DFT results

VP in I41md by CHGNet 0.3.0 (machine-learned potential) → lowest optical phonon at the zone centre (negative if imaginary) 148.7 cm⁻¹
Ni₆TaSb in Cmmm, #65 by HSE06 → lowest optical phonon at the zone centre (negative if imaginary) 90.66 cm⁻¹
TiNi2 in Cmcm by HISS (remark: doubtful) → lowest optical phonon at the zone centre (negative if imaginary) 35.29 cm⁻¹
Na3InI2Cl4 in P-1, +3% biaxial strain in the (001) plane by PET-OMAD-S+D3(BJ) (machine-learned potential) → lowest optical phonon at the zone centre (negative if imaginary) 28.29 cm⁻¹
LaLuSe₃ in Pnma, #62 by r²SCAN → lowest optical phonon at the zone centre (negative if imaginary) 27.24 cm⁻¹, mean electronic relative permittivity 7.219, long-wavelength refractive index (mean over directions) 2.687
Ga3AlN3As in P3m1 by r²SCAN → lowest optical phonon at the zone centre (negative if imaginary) 67.50 cm⁻¹
Cu₂SiS₃ in Cmc2₁, #36 by HSE06 → lowest optical phonon at the zone centre (negative if imaginary) 64.99 cm⁻¹
SrAu₂Te₂ in P-3m1, #164 by rev-vdW-DF2 → lowest optical phonon at the zone centre (negative if imaginary) 32.33 cm⁻¹
KMgBi in P4/nmm, at 4 GPa by PBEsol → lowest optical phonon at the zone centre (negative if imaginary) 57.70 cm⁻¹, mean lattice thermal conductivity at 300 K 5.241 W/(m K), lattice thermal conductivity across the c axis at 300 K 6.658 W/(m K), lattice thermal conductivity along the c axis at 300 K 2.407 W/(m K), mean lattice thermal conductivity at 300 K with a single isotope of each element 5.352 W/(m K) [measured: KMgBi (P4/nmm) at ambient pressure: thermal conductivity = 0.929 W/(m K) (single crystal, along c, 300 K, steady-state heater and sink), thermal conductivity = 3.4 W/(m K) (single crystal, in the basal plane, 300 K, steady-state heater and sink)]
Au6In2Sb in C2/m by r²SCAN (remark: doubtful: it relaxed to a cell whose proportions differ from the given one's by over 8%) → lowest optical phonon at the zone centre (negative if imaginary) -44.82 cm⁻¹
MoB in I41/amd, +0.8% biaxial strain in the (100) plane by r²SCAN → lowest optical phonon at the zone centre (negative if imaginary) 158.4 cm⁻¹
ScPt₂Ga in P4/mmm, #123 by PBEsol → lowest optical phonon at the zone centre (negative if imaginary) 89.16 cm⁻¹
Ni3Zn3Ga in R-3m by HISS → lowest optical phonon at the zone centre (negative if imaginary) 89.91 cm⁻¹
tetragonal BiOBr in P4/nmm by r²SCAN → lowest optical phonon at the zone centre (negative if imaginary) 53.49 cm⁻¹
TaCu3 in I4/mmm, on the lattice of TaNi3 by PBEsol → lowest optical phonon at the zone centre (negative if imaginary) 151.3 cm⁻¹
TaNbPt₂Zn₈ in C2/m, #12 by PBEsol → lowest optical phonon at the zone centre (negative if imaginary) -62.32 cm⁻¹
B3GaAs4 in P3m1, on the lattice of B3GaP4 by PBEsol → lowest optical phonon at the zone centre (negative if imaginary) 42.84 cm⁻¹
ordered InAs₀.₂₅P₀.₇₅ in Pm-3m, #221, +2% [110] uniaxial strain by PBEsol → lowest optical phonon at the zone centre (negative if imaginary) 35.82 cm⁻¹
MgSc2CAs in P4/mmm, on the lattice of MgSc2CSb by PBEsol → lowest optical phonon at the zone centre (negative if imaginary) 84.21 cm⁻¹
ordered Sr₀.₅Ca₁.₅Zn in P4mm, #99 by PET-OMat-S (machine-learned potential) → lowest optical phonon at the zone centre (negative if imaginary) 47.01 cm⁻¹
ordered Sn₀.₅Ge₀.₅O in P4mm, #99, under biaxial strain of -1.5% in the (001) plane by r2SCAN+rVV10 → lowest optical phonon at the zone centre (negative if imaginary) 94.64 cm⁻¹
Nb₂Ni₃ in Immm, #71 by PBEsol → lowest optical phonon at the zone centre (negative if imaginary) 93.24 cm⁻¹
YFe₂SiP in I4mm, #107 by MACE-MPA-0 (machine-learned potential) → lowest optical phonon at the zone centre (negative if imaginary) 136.5 cm⁻¹
NiAs-type AlAs, -1% [0001] uniaxial strain by GFN1-xTB (tight binding) (remark: doubtful: it relaxed to a cell whose proportions differ from the given one's by over 8%) → lowest optical phonon at the zone centre (negative if imaginary) 122.6 cm⁻¹
Mo₄W₅ in P-3m1, #164, +1.5% shear deformation between [1-100] and [0001] by r²SCAN → lowest optical phonon at the zone centre (negative if imaginary) 119.3 cm⁻¹
NaVOCl₄ in C2, #5, with the lattice vectors of NaTaOCl₄ by HSE06+D3(BJ) → lowest optical phonon at the zone centre (negative if imaginary) -27.86 cm⁻¹
MoBr₃ in R-3c, #167 by PBE0 (remark: not the ground state) → lowest optical phonon at the zone centre (negative if imaginary) 65.43 cm⁻¹
MgHgGe₂As₄ in I-4, #82, +2.4% [001] uniaxial strain by PET-OMAD-S (machine-learned potential) → lowest optical phonon at the zone centre (negative if imaginary) 31.09 cm⁻¹
AlB₂N₂P in I-4m2, #119 by PBEsol → lowest optical phonon at the zone centre (negative if imaginary) 276.9 cm⁻¹
Sr₂TiSnO₆ in I4/m, #87 by HSE06 → lowest optical phonon at the zone centre (negative if imaginary) -32.87 cm⁻¹
Sc₅InN₆ in Pmmm, #47 by r²SCAN → lowest optical phonon at the zone centre (negative if imaginary) 114.5 cm⁻¹, mean lattice thermal conductivity at 300 K 16.22 W/(m K), mean lattice thermal conductivity at 300 K with a single isotope of each element 16.23 W/(m K)
GaN in P4₂/mnm, #136, under an applied pressure of 12 GPa by PBEsol → lowest optical phonon at the zone centre (negative if imaginary) 51.26 cm⁻¹, mean lattice thermal conductivity at 300 K 140.9 W/(m K), lattice thermal conductivity across the c axis at 300 K 126.5 W/(m K), lattice thermal conductivity along the c axis at 300 K 169.7 W/(m K), mean lattice thermal conductivity at 300 K with a single isotope of each element 153.7 W/(m K) [measured: GaN (P63mc): thermal conductivity = 2 W/(cm K) (single crystal, 1e+18 carriers per cm³, in the basal plane, 298 K, n-type, laser flash), thermal conductivity = 2 W/(cm K) (single crystal, 1e+18 carriers per cm³, along c, 298 K, n-type, laser flash); GaN (wurtzite, P63mc) at ambient pressure: thermal conductivity = 220 W/(m K) (300 K)]